Simulation summary

When KNaV4O9·2H2O (C2/c) is calculated with r2SCAN+U, the bulk over shear modulus is 2.07, the longitudinal sound speed is 5.39 km/s, the transverse sound speed is 2.92 km/s, the mean sound speed is 3.26 km/s, the Debye temperature is 416 K and the minimum lattice thermal conductivity is 1.1 W/(m K).

We ran r²SCAN on Ti2SbP (P63/mmc) and found that its bulk modulus is 121 GPa.

We ran RPBE on β-K2SO4-type thallium selenate (remark: it relaxed far from the starting structure) and found that its lattice constant a is 8.222 Å, its lattice constant b is 6.137 Å and its lattice constant c is 15.685 Å. Experiment gives it a = 7.927, b = 6.086, c = 10.934 Å (291 K, diffraction, on the paper's own axes).

We ran r2SCAN+rVV10 on C8H20I4N2Pb (P21/c) and found that its electrons per atom (filled shells, N 2p) is 3.7, its band centre from the valence band top (filled shells, N 2p) is -8.60 eV, its electrons per atom (filled shells, H 1s) is 0.6, its band centre from the valence band top (filled shells, H 1s) is -5.89 eV, its electrons per atom (filled shells, Pb 6s) is 2.0 and its band centre from the valence band top (filled shells, Pb 6s) is -7.02 eV.

When the (001) surface of CsKMo3O10 (P-1) (ending in O over Cs) is calculated with r²SCAN, the computed gap at face is 3.71 eV.

When Cs2Rb3Br3F2 (I4/mmm) is calculated with r2SCAN+rVV10, the volume is 37 Å³/atom.

We ran r²SCAN on iron diboride (Pmmn) and found that its largest atomic moment is 0.46 μB, its magnetisation is 0.00 T, its size of the spin polarisation at Fermi level is 0.00 % and its lead of parallel spins over the best other order is -14 meV per magnetic atom.

We ran vdW-DF on scheelite-type BaMoO4 (I41/a) (+0.75% biaxial strain in the (001) plane) and found that its computed band gap is 3.8 eV. Experiment gives unstrained BaMoO4 (scheelite, I41/a) an optical gap of 4.47 eV (powder, ball-milled 30 min at 850 rpm, crystallite size 27 nm, UV-Vis absorption).

When manganese ditelluride (C2/m) is calculated with rev-vdW-DF2, the volume is 25 Å³/atom. Experimentally, MnTe2 (Pa-3) has a volume of 27.89 Å³/atom (diffraction).

When potassium manganese aluminum oxide (KMnAlO4) (P2/m) is calculated with r2SCAN+U, the energy above hull is 10 meV/atom and the density is 3.49 g/cm³.

We ran PBEsol on a neutral vacant palladium site in Pd-Cu-Zn compound PdCuZn2 (P4/mmm) (32-atom simulation cell) and found that its density of states within about 0.4 eV of the Fermi level is 0.314 states/eV per atom.

We ran r²SCAN on cesium beryllium gallium fluoride (CsBe2GaF8) (R-3m) and found that its energy above hull is 25 meV/atom, its cohesive energy is 4.75 eV/atom and its density is 3.30 g/cm³.

When barium gallium silicide (Ba3Ga2Si3) (Cmcm) is calculated with r²SCAN, the states at the Fermi level is 0.27 per eV per atom.

When the Ag-In-Ga compound AgIn4Ga5 (C2) is calculated with r²SCAN, the states at the Fermi level is 0.38 per eV per atom.

When NaTlMnBr6 (P312) is calculated with r2SCAN+U+rVV10, the energy above hull is 68 meV/atom, the density is 4.97 g/cm³ and the formation energy with spin-orbit coupling is -0.997 eV/atom.

We ran r²SCAN on Pd8Pt (I4/mmm) and found that its log moment slope with log volume is 1.54 and its hydrostatic bulk modulus is 191 GPa.

When a titanium-on-hafnium substitution in non-crystalline Hf16.67Si16.67O66.67 is calculated with HSE06 (remark: this method missed its lab check; a learned potential made the glass), the standard deviation over sites of the vertical level above valence band (charge +1 to 0) is 0.35 eV, the standard deviation over sites of the vertical level above valence band (charge 0 to -1) is 0.38 eV, the standard deviation over sites of the vertical level above valence band (charge -1 to 0) is 0.31 eV and the standard deviation over sites of the vertical level above valence band (charge -2 to -1) is 0.26 eV.

We ran r²SCAN on Mg2NiCu (P4/mmm) and found that its interband ε2 (0.5 eV) is 97, its interband ε2 (0.75 eV) is 48, its interband ε2 (1 eV) is 22, its interband ε2 (1.25 eV) is 14, its interband ε2 (1.5 eV) is 12 and its interband ε2 (2 eV) is 14.

We ran r2SCAN+rVV10 on a cubic ZrIr3 (100)/tetragonal ZrAl3 (001) stack and found that its work of separation is 7.10 J/m², its shortest distance across is 2.48 Å and its contact potential is 0.89 eV.

We ran r2SCAN+rVV10 on CdInAsS (R3m) (at a temperature of 600 K) and found that its lattice thermal conductivity (a) is 4.9 W/(m K), its lattice thermal conductivity (b) is 4.9 W/(m K) and its lattice thermal conductivity (c) is 4.7 W/(m K).

When TlInAl2Po4 (I422) is calculated with vdW-DF-cx, the computed band gap is 0.0 eV.

When Hf4GaGe (P4/nbm) (1 + 1 superlattice) is calculated with r²SCAN, the density is 12.29 g/cm³, the mean distance to the nearest neighbour is 2.763 Å, the lattice constant a is 6.643 Å, the lattice constant c is 5.245 Å, the mean distance from Ge to its 10 nearest neighbours is 2.791 Å and the mean distance from Ga to its 10 nearest neighbours is 2.795 Å.

We ran r²SCAN on molybdenum cobalt boride (MoCoB) (Pnma) (remark: metallic, and in good metals electrons carry most of the heat) and found that its electronic thermal conductivity by Wiedemann Franz at 300 K is 18 W/(m K), its bulk over shear modulus is 1.68, its longitudinal sound speed is 8.04 km/s, its transverse sound speed is 4.63 km/s, its mean sound speed is 5.14 km/s, its Debye temperature is 709 K and its minimum lattice thermal conductivity is 2.1 W/(m K).

We ran PBEsol on hafnium palladium silicide (Hf2PdSi2) (P4/mbm) and found that its energy of formation is -0.9 eV/atom.

We ran HSE06 on CaTi2O4-type magnesium chromite and found that its computed band gap is 4.4 eV. In experiments on MgCr2O4 (Fd-3m), the band gap is 3.1 eV (nanostructure).

When K2YO6Cl (Fm-3m) is calculated with PBEsol, the lowest optical phonon at the zone centre (negative if imaginary) is 164.0 cm⁻¹ and the birefringence (extraordinary less ordinary index) is 0.000.

We ran r²SCAN on the W-Ga-Al compound WGaAl4 (P6322) and found that its bulk modulus is 138 GPa.

When lanthanum molybdenum oxide (La7Mo7O30) (R-3) (at a temperature of 600 K) is calculated with r2SCAN+U, the lattice thermal conductivity (a) is 1.3 W/(m K), the lattice thermal conductivity (b) is 1.3 W/(m K) and the lattice thermal conductivity (c) is 1.6 W/(m K).

We ran r²SCAN on manganese cobalt phosphide (MnCoP) (Pnma) and found that its elastic constant (C11) is 286 GPa, its elastic constant (C12) is 101 GPa, its elastic constant (C13) is 100 GPa, its elastic constant (C22) is 282 GPa, its elastic constant (C23) is 111 GPa and its elastic constant (C33) is 368 GPa.

When zirconium titanium nitride (Zr3TiN) (P21/m) is calculated with r²SCAN, the mass that the first step takes up as Mg is 10.9 %.

We ran HSE06 on a pair made of a boron antisite on the nitrogen site and a vacant nitrogen site in hexagonal boron nitride (remark: B_N–v_N(-2) has rearranged away from the named sites; B_N–v_N(-3) has rearranged away from the named sites; B_N–v_N(-3) may not be converged; at or just beyond a band edge in HSE06) and found that its transition level above valence band (-2/-3) is 5.65 eV and its transition level below conduction band (-2/-3) is -0.09 eV.

When Mg4SnAs2Se3 (I-4m2) (temperature: 300) is calculated with r²SCAN, the lattice thermal conductivity in its best direction at 300 K by the Boltzmann equation in r2SCAN is 16.21 W/(m K), the mean lattice thermal conductivity with one isotope of each element at 300 K by the Boltzmann equation in r2SCAN is 14.50 W/(m K), the share of the heat-carrying phonons' scattering that is by four-phonon collisions at 300 K by the Boltzmann equation in r2SCAN is 13.8 %, the free path beyond which half of the heat is carried at 300 K by the Boltzmann equation in r2SCAN is 82.0 nm, the lattice thermal conductivity along a at 300 K by the Boltzmann equation in r2SCAN is 16.21 W/(m K) and the lattice thermal conductivity along b at 300 K by the Boltzmann equation in r2SCAN is 16.21 W/(m K).